[VASP (PBE)] C center in Al18Ga18N36: defect level above the VBM = 0.6845 eV, Eb (hole capture) = 0.102 eV, radiative electron trapping coefficient = 1.09 10⁻¹³ cm³/s
[phonons at Γ and the response to a field (r²SCAN)] O12 Pb4 Ti3 Zr1 (I4mm, no. 107), temperature: 300, bands: hse06, carriers: holes, doping: 19: static dielectric constant used in AMSET = 73.1, effective polar optical phonon energy = 57 meV
[r2SCAN meta-GGA] Na1 O6 Te1 V1 (Ima2, no. 46): mass density = 3.95 g/cm³, decomposition energy (negative if stable) = 36 meV per atom, energy of cohesion = 4.56 eV per atom
[r²SCAN+D4] ordered Hf0.5Ti0.5Cl2 (Pmmn, no. 59): mass density = 4.99 g/cm³, decomposition energy (negative if stable) = 23 meV per atom
[PET-MAD-S 1.6 (machine-learned potential)] C1 N1 Nb2 Si2 (P4mm, no. 99): lowest zone-center optical phonon frequency (negative if imaginary) = 120.3 cm-1
[r2SCAN meta-GGA] Ti2Ni (I4/mcm): calculated bandgap = 0.00 eV
[r2SCAN meta-GGA] RbAuF4 (Pm-3m): formation energy from the elements = -1.91 eV per atom
[DFT (PBEsol)] B2 AlIr (Pm-3m), neutral Al vacancy, 32-atom cell, Ir-rich: energy of formation = 0.20 eV
[r²SCAN+U] As2 Cs3 F13 Mn2 (C2/m, no. 12): magnetic moment per atom = 0.00 μB/atom
[DFT (PBEsol)] ordered MoS0.5Se1.5 (P-6m2, no. 187), -1.5% (0001) biaxial strain, out-of-plane dimension fixed: calculated direct band gap = 1.191 eV
[PBE0] S1 Sr1 (Fm-3m, no. 225), at the lattice parameters of CaS: calculated direct band gap = 4.103 eV [lab value: unstrained S1 Sr1 (NaCl type, Fm-3m): smallest direct gap = 4.83 eV (single crystal, 2 K, direct gap at X point)]
[r2SCAN meta-GGA] Be2 C2 Lu1 (P-3m1, no. 164): mass density = 7.24 g/cm³, density of states at the Fermi level = 0.36 per eV per atom
[PET-MAD-S 1.6+D3(BJ) (machine-learned potential)] Mo3S4Se2 (Cm), sheet, 2 layers: cleavage energy = 0.49 J m-2
[phonons alone in r²SCAN, at 300 K] LaReSi (P4/nmm): electron λ_mfp(300 K) = 2.6 nm
[r²SCAN+rVV10] Ru1 Te2 (Pa-3, no. 205): compression modulus = 126 GPa
[DFT (PBEsol)] PtAlGe (Pnma): magnetic moment per atom = 0.00 μB/atom
[PBE0] zinc-blende GaAs (F-43m): calculated bandgap = 2.06 eV [lab value: band gap = 1.43 eV (zincblende)]
[r²SCAN+rVV10] Bi2 Pb1 Se4 (R-3m, no. 166): calculated lowest direct bandgap = 0.70 eV [lab value: band gap = 0.32 eV]
[DFT (PBEsol)] Al1 Mo1 Si1 (P3212, no. 153): PBEsol orientation-averaged coefficient of linear thermal expansion α at room temperature in the full quasiharmonic approximation = 7.5 ppm/°C, magnitude ratio of negative to positive mode contributions to the CTE at room temperature (PBEsol) = 0.0 % [lab value: Al1 Mo1 Si1 (TaSi2 type, P6222): linear thermal expansion coefficient = 8.9 10⁻⁶/K (along a, mean up to 800 C, X-ray lattice parameters)]
[Stillinger-Weber (force field)] wurtzite ZnS (P63mc, no. 186), (0001) biaxial strain, ε = +2.25% (remark: without LO-TO splitting): ω_max(Γ) = 465 cm-1 [lab value: unstrained ZnS (F-43m): highest zone-centre phonon = 277.5 cm⁻¹ (16 K, Raman scattering)]
[r2SCAN meta-GGA] Mn4Al5Sn (P4/nmm): calculated bandgap = 0.00 eV
[r²SCAN+U] Co1 K2 O3 (Cmcm, no. 63): mass density = 2.85 g/cm³, decomposition energy (negative if stable) = 31 meV per atom
[r2SCAN meta-GGA] Al3 Li2 Ni4 Sn1 (R3m, no. 160): magnetic moment per atom = 0.00 μB/atom
[r²SCAN+rVV10] BaHg2Tl7 (P4/mmm): flat-surface solar absorptance = 21 %, −ε′/ε″ (633 nm) = 1.30, reflectivity R(λ = 633 nm) = 80 %, light transmittance τv of a layer of thickness 10 nm under daylight illumination = 24 %, ΔR between polarizations at 633 nm = 1 points